(010)-oriented K2S2O5 surface [P21/m], d_slab = 12.3 Å | HSE06 | avg. NN distance r_NN: 1.748 Å | z_max − z_min of the slab's atomic positions: 11.58 Å | shortest interatomic distance: 1.457 Å
cubic RhLiO2 | PBEsol | V/N: 9 A^3/atom
CaSb2Te4 [R-3m] | r²SCAN+rVV10 | Sb quadrupolar coupling constant C_Q (absolute value): 9.35 MHz | highest zero-field quadrupole resonance frequency of the Sb nuclei: 2.80 MHz
CrCuK2Se4 [Fddd] | r²SCAN+rVV10 | selenium 4p occupation number per atom: 4.7 | occupied Se 4p band centre relative to E_F: -2.63 eV
AgSbS2 [Pnma], (010) biaxial strain, ε = +0.5% | OFR2 | theoretical minimum direct band gap: 1.268 eV [experiment: unstrained AgSbS2 (miargyrite, monoclinic, Cc): band gap = 1.72 eV (powder, diffuse reflectance spectroscopy)]
rhombohedral BiI3 (0001)/orthorhombic InS (010) junction | r²SCAN+rVV10 with HSE06 band edges | VBO (BiI3 relative to InS): -0.08 eV
ZrInSbO6 [P21] | r²SCAN+rVV10 | magnetization M: 0.0 μB/atom
C16H10AgF6N4O2Sb [P-1] | r²SCAN+rVV10 | formation energy per atom: -0.5 eV per atom